We ran DFT-r2SCAN on CrVO(PO₄) (C2/c, monoclinic) and found that its largest site-resolved magnetic moment is 2.31 μB, its magnetisation μ_0M is 0.00 T and its energy by which FM order is favored over the best competing order is -218 meV per magnetic atom.
In experiments on ScPt3 (Pm-3m), the formation enthalpy is -380 kJ/mol. When Cu3Au-type ScPt₃ is calculated with DFT (LDA), the E_f is -1.09 eV per atom.
We ran DFT-r2SCAN on Ti₃Tc₂Si₃C (P6₃/mcm, hexagonal) and found that its mass density is 6.13 g/cm3, its energy above the convex hull of competing phases is 64 meV atom⁻¹, its E_coh per atom is 6.14 eV per atom and its total DOS at the Fermi energy is 0.63 per eV per atom.
Experimentally, CoBe (Pm-3m) has a density of 6.307 g/cm³ (X-ray density). When CsCl-type CoBe (no spin) is calculated with DFT-PBE, the mass density is 6.49 g/cm3, the E_coh per atom is 4.67 eV per atom and the total DOS at the Fermi energy is 1.27 per eV per atom.
When scandium oxyiodide (ScOI) (C2/m, monoclinic) is calculated with r2SCAN+rVV10, the E_f is -2.84 eV per atom.
We ran DFT-HSE06 on ZnAlAsSe (Pmm2) and found that its E_f is -0.70 eV per atom.
As measured, LaBiOS2 (P4/nmm) has a band gap of 1.1 eV (layered BiS2-type, ceramic, 300 K, ultraviolet photoemission). When LaBiOS₂ (P4/nmm, tetragonal) is calculated with DFT-HSE06, the computed electronic band gap is 1.24 eV.
When BAl₂P₂As (I4̄m2, tetragonal) is calculated with DFT (LDA), the bulk modulus B is 101 GPa.
We ran DFT-r2SCAN on IrPtCu2Zn4 (P4/mmm) and found that its mass density is 12.16 g/cm3, its E_coh per atom is 3.62 eV per atom and its total DOS at the Fermi energy is 0.25 per eV per atom.
When Na₂Ta₃W₆H₁₁ (Imm2, orthorhombic) is calculated with DFT-r2SCAN, the mass density is 12.33 g/cm3, the E_coh per atom is 4.64 eV per atom and the total DOS at the Fermi energy is 0.18 per eV per atom.
We ran DFT-r2SCAN on Na2Sn2Sb (P-1) and found that its mass density is 4.11 g/cm3, its E_coh per atom is 2.40 eV per atom and its total DOS at the Fermi energy is 0.11 per eV per atom.
We ran DFT-HSE06 on CsLiF₂ (C2/c, monoclinic) and found that its computed lowest direct bandgap is 8.59 eV.
Measurements on CuI (F-43m) find a longitudinal speed of sound of 2.797 km/s (zincblende, single crystal, 300 K, Hill average of single-crystal constants, ultrasonic pulse) and a Debye temperature of 181 K (zincblende). We ran DFT-PBE on gamma-CuI (F-43m) and found that its polycrystalline longitudinal sound velocity is 3.223 km/s, its transverse sound velocity v_t of the polycrystalline aggregate is 1.611 km/s and its Debye temperature (elastic) is 176.1 K.
We ran r2SCAN+U fit to orders, mean field on sodium ferrite (NaFeO₂) (I4̄2d, tetragonal) (transition: Néel) and found that its mean-field T_N from exchange constants fitted to magnetic orderings is 1145 K.
We ran DFT-PBE on Th₂SbN₂ (I4/mmm, tetragonal) and found that its total magnetic moment per atom is 0.00 μB/atom.
Experiment gives NaNbS2 (P63/mmc) a volume of 17.81 Å³/atom (diffraction). We ran DFT-PBEsol on NaNbS₂ (P6₃/mmc, hexagonal) and found that its atomic volume is 17.5 Å3/atom.
We ran a learned potential, which relaxed it where DFT didn't on iridium(IV) oxide (IrO₂) (Pbcn, orthorhombic) and found that its relaxed volume (MLIP only) is 10.37 Å3/atom, its formation energy after relaxation with a machine-learned potential only is -0.808 eV per atom and its energy above the hull after geometry optimization with a machine-learning force field alone is 75 meV atom⁻¹.
We ran DFT-PBEsol on AlB2-type yttrium diboride (P6/mmm, hexagonal) and found that its DOS within ~0.4 eV of E_F is 0.341 states/eV per atom.
We ran DFT-r2SCAN on PtCdSi (Pnma, orthorhombic) and found that its mass density is 10.01 g/cm3, its energy above the convex hull of competing phases is 108 meV atom⁻¹, its E_coh per atom is 4.17 eV per atom and its total DOS at the Fermi energy is 0.39 per eV per atom.
When Be4Co3S7 (R3m) is calculated with DFT-r2SCAN, the total magnetic moment per atom is 0.00 μB/atom.
When Pb2SnF6 (P3) is calculated with DFT-r2SCAN, the mass density is 7.23 g/cm3 and the E_coh per atom is 4.03 eV per atom.
When HfMoO₄(TeO₃) (P3, trigonal) is calculated with DFT-HSE06, the computed lowest direct bandgap is 5.50 eV.
When PbZrF6 (Cmme) is measured, the density is 5.9 g/cm³. We ran DFT-r2SCAN on PbZrF6 (Cmme) and found that its mass density is 6.07 g/cm3, its energy above the convex hull of competing phases is -10 meV atom⁻¹ and its E_coh per atom is 5.25 eV per atom.
When CsYBeSe3 (Cmcm) is calculated with DFT-HSE06, the computed lowest direct bandgap is 3.02 eV.
We ran DFT-r2SCAN on ScPt₂Be₃ (P6/mmm, hexagonal) and found that its total magnetic moment per atom is 0.00 μB/atom.
We ran DFT-r2SCAN on lead(II) squarate (PbC₄O₄) (C2/m, monoclinic) and found that its electronic dielectric constant is 3.97.
When Li₆NBr₃ (P2₁/c, monoclinic) is calculated with DFT-r2SCAN, the E_f is -1.23 eV per atom.
We ran DFT-r2SCAN on Na₄RhO₄ (I4/m, tetragonal) and found that its largest site-resolved magnetic moment is 1.33 μB, its magnetisation μ_0M is 0.00 T and its energy by which FM order is favored over the best competing order is -8.9 meV per magnetic atom.
When GeSiO₄ (R3̄, rhombohedral) is calculated with DFT-r2SCAN, the total magnetic moment per atom is 0.00 μB/atom.
When Li₂ThCl₆ (P3̄1m, trigonal) is calculated with DFT-r2SCAN, the mass density is 3.48 g/cm3, the energy above the convex hull of competing phases is 27 meV atom⁻¹ and the E_coh per atom is 4.17 eV per atom.
When GaBAsSb (R3m) (+1.6% biaxial strain in the (0001) plane) is calculated with MACE-MPA-0 (machine-learned potential), the atomic volume is 21.4 Å3/atom.
We ran DFT-PBE on W₃MoFe₈ (P3m1, trigonal) (+2% biaxial strain in the (10-10) plane, other dimensions held) (remark: doubtful) and found that its DOS within ~0.4 eV of E_F is 1.138 states/eV per atom, its spin polarization near the Fermi level is 9.53 %, its maximum site-projected spin moment is 1.595 μB, its strain energy is 15.94 meV atom⁻¹ and its average in-plane stress (σ_xx + σ_yy)/2 (tensile > 0) is 10.18 GPa.